First-principles data

GaCuSSe [Cc, monoclinic], at 4 gigapascals by PET-OMat-S (machine-learned potential) → volume 19.7 Å³/atom
L11 AgPd [R3̄m, rhombohedral] by r2SCAN → volume 16.0 Å³/atom
wurtzite aluminium arsenide [P6₃mc, hexagonal] by GFN1-xTB (tight binding) → volume 21.7 Å³/atom [measured: AlAs (F-43m): volume 22.67 Å³/atom (diffraction)]
Y₂TlCsTe₄ [P6₃/mmc, hexagonal] by r²SCAN+rVV10 → volume 36.4 Å³/atom
Zn₄Mg₂Pm [I4/mmm, tetragonal] by r2SCAN → volume 18.6 Å³/atom
Ga₅TlHg₂Ac₂ [P4̄m2, tetragonal] by r2SCAN → volume 23.7 Å³/atom
Tl₃AuBa [I4mm, tetragonal] by PBEsol → volume 29.2 Å³/atom
Fe₄Na₃As₄ [P4mm, tetragonal] by r2SCAN → volume 20.1 Å³/atom
gamma-TiCu [P4/nmm], +3% biaxial strain in the (001) plane by PBE → volume 14.9 Å³/atom [measured: unstrained TiCu (P4/nmm): volume 14.22 Å³/atom (diffraction)]
K3Cl2F5 [P-3m1] by HSE06 → volume 22.3 Å³/atom
RbTh4As5 [R-3m] by PBE → volume 29.9 Å³/atom
Cs4Sn3Br12 [R-3m] by r²SCAN+rVV10 → volume 36.5 Å³/atom
ThVS3 [Pnma] by r2SCAN → volume 20.5 Å³/atom
TiSi₅N₈ [I4̄, tetragonal] by r2SCAN → volume 10.1 Å³/atom
CuAl [P6₃/mmc, hexagonal] by PET-OMAD-S (machine-learned potential) → volume 15.1 Å³/atom [measured: CuAl (C2/m): volume 14.03 Å³/atom (diffraction)]
AlPb₂SbO₆ [R3m, rhombohedral] by HSE06 → volume 12.0 Å³/atom
rhodium(III) oxide hydroxide (RhO(OH)) [Fdd2, orthorhombic] by r²SCAN+rVV10 → volume 8.1 Å³/atom
Li5NdB16O28 [P1] by r2SCAN → volume 9.6 Å³/atom
ordered Ba₀.₅Sr₀.₅Be₂P₂ [C2/m, monoclinic] by r2SCAN → volume 17.5 Å³/atom
CoCaSi₂ [Cmcm, orthorhombic] by PBEsol → volume 16.3 Å³/atom
zirconium silicon telluride (ZrSiTe) [P4/nmm, tetragonal] by optB86b-vdW → volume 21.6 Å³/atom [measured: volume 21.66 Å³/atom (295 K, diffraction)]
inverse perovskite AlSc₃C by PBEsol → volume 17.9 Å³/atom
Ag₂Pt [P3̄m1, trigonal] by r2SCAN → volume 16.3 Å³/atom
sodium niobium oxide (NaNbO₃) [R3m, rhombohedral] by r2SCAN → volume 12.5 Å³/atom [measured: NaNbO3 (Pbcm): volume 11.89 Å³/atom (diffraction)]